AgGa2PSe2 (space group I-4m2)
functional: DFT (PBEsol)
remark: doubtful: the gap is so narrow that the bands may be inverted
mean electron mass: 0.04 electron masses

MgRh3Zn2 (space group P4/mmm)
functional: DFT (r2SCAN)
states at the Fermi level per eV per atom of its element (Rh 4d): 0.68
states at the Fermi level per eV per atom of its element (Zn 3d): 0.022

C8H24MnN2Se10Sn4 (space group I-4)
functional: r2SCAN+rVV10
shear modulus: 7.4 GPa
Young's modulus: 18.9 GPa
Poisson ratio: 0.28
density: 3.29 g/cm³
hydrostatic bulk modulus: 14.5 GPa
universal anisotropy index: 1.1

A15 Mo3Al (space group Pm-3n)
functional: hybrid DFT (HSE06)
energy of formation: -0.2 eV per atom

CaNiPN (space group P4/nmm)
functional: DFT (r2SCAN)
resistivity times mean free path along worst axis: 65.4 ×10⁻¹⁶ Ω m²

BaNiRu2O8 (space group C2/m)
functional: hybrid DFT (HSE06)
sizes of the largest moments within atomic spheres (Ni): 1.63 μB
sizes of the largest moments within atomic spheres (Ru): 0.78 μB
sizes of the largest moments within atomic spheres (O): 0.20 μB

RuNO2F6 (space group Cmmm), pressure: 6 GPa
functional: CHGNet 0.3.0+D3(BJ) (machine-learned potential)
lowest optical phonon at the zone centre (negative if imaginary): -51.56 cm⁻¹

BiMn(BO3)2 (space group P-1), T = 600 K
functional: r2SCAN+U
median free path (heat carriers): 4.6 nm
median speed (heat carriers): 2.6 km/s
median lifetime (heat carriers): 2.2 ps

rhombohedral La2MnNiO6 (space group R-3)
functional: MS-B86bl
net moment: 0.5 μB per atom
experiment: La2MnNiO6 (P21/c): saturation moment per atom = 0.424 μB (polycrystal, magnetisation at 5 K and 5 T)

Cu2HgTeI2 (space group P31)
functional: r2SCAN+rVV10
energy of formation: -0.2 eV per atom

Ba3Cu2Ge4 (space group C2/m)
functional: DFT (r2SCAN)
interband ε2 (0.5 eV): 25
interband ε2 (0.75 eV): 23
interband ε2 (1 eV): 14
interband ε2 (1.25 eV): 15
interband ε2 (1.5 eV): 14
interband ε2 (2 eV): 9.4

Cs2Li14Pb3O14 (space group Immm)
functional: DFT (r2SCAN)
electrons per atom (filled shells, Cs 5p): 5.9
band centre from the valence band top (filled shells, Cs 5p): -7.10 eV
electrons per atom (filled shells, Pb 6s): 1.0
band centre from the valence band top (filled shells, Pb 6s): -6.37 eV
electrons per atom (filled shells, Pb 6p): 1.0
band centre from the valence band top (filled shells, Pb 6p): -2.77 eV

LaCuS2 (space group P3m1), +0.75% shear deformation between [0001] and [1-100]
functional: HISS
theoretical smallest direct gap: 3.494 eV
energy relative to the unstrained cell: 0.076 meV/atom
shear stress: 0.144 GPa

Mg2Am3Sb3O14 (space group R-3m)
functional: r2SCAN shifted to the HSE06 gap
refractive index at long wavelengths: 2.01
electronic permittivity: 4.04
refractive index at 589 nm: 2.12
birefringence at long wavelengths: 0.057
birefringence at 589 nm: 0.133
onset of direct absorption at 1 per μm: 2.40 eV

Ba2BiCoO6 (space group I4/mmm), Ba 3d5/2 core level
functional: r2SCAN+U
binding energy from the valence band top: 776.95 eV

K3TlPd3O8 (space group C2/m)
functional: DFT (r2SCAN)
electrons per atom (filled shells, Pd 4d): 8.1
band centre from the valence band top (filled shells, Pd 4d): -3.57 eV
electrons per atom (filled shells, O 2p): 4.9
band centre from the valence band top (filled shells, O 2p): -3.50 eV

Sr3AuGe3 (space group C2/m)
functional: DFT (r2SCAN)
states at the Fermi level per eV per atom of its element (Sr 4d): 0.27
states at the Fermi level per eV per atom of its element (Au 5d): 0.089
states at the Fermi level per eV per atom of its element (Ge 4s): 0.009
states at the Fermi level per eV per atom of its element (Ge 4p): 0.34

Ca2BiF (space group P2_1/c)
functional: r2SCAN + SOC
remark: The undoped crystal's own electrons and holes change the coefficient by 10 μV/K or more up to 10¹⁸ per cm³ at 900 K, and the second set's often at heavier doping and lower temperature too. Those values hang on the gap, and on giving electrons and holes the same relaxation time. r2SCAN usually makes a gap too narrow
undoped conductivity over relaxation time (best conducting, 600 K): 0.00024 ×10¹⁸ per Ω m s
undoped conductivity over relaxation time (best conducting, 900 K): 0.014 ×10¹⁸ per Ω m s
undoped conductivity over relaxation time (second, 600 K): 0.00021 ×10¹⁸ per Ω m s
undoped conductivity over relaxation time (second, 900 K): 0.012 ×10¹⁸ per Ω m s
undoped conductivity over relaxation time (third, 600 K): 1.4e-05 ×10¹⁸ per Ω m s
undoped conductivity over relaxation time (third, 900 K): 0.0013 ×10¹⁸ per Ω m s

Rb3Li2CuF9 (space group P-3m1)
functional: DFT (r2SCAN)
energy of formation: -2.5 eV per atom

F-43m AgI(100)/I-42d CuInTe2(001) interface, fit 3
functional: r2SCAN+rVV10
shortest distance across: 2.70 Å

antiperovskite Y3InC
functional: DFT (r2SCAN)
bulk modulus: 83 GPa

LaRhAl (space group Pbcm)
functional: DFT (r2SCAN)
states at the Fermi level: 0.48 per eV per atom

amorphous In0.94Zn0.06O1.47
functional: r2SCAN with HSE06's shift
remark: a learned potential made the glass
refractive index at 633 nm: 2.171

TiV4S8 (space group P6_3/mmc)
functional: DFT (r2SCAN)
log moment slope with log volume: 12.0
hydrostatic bulk modulus: 68.8 GPa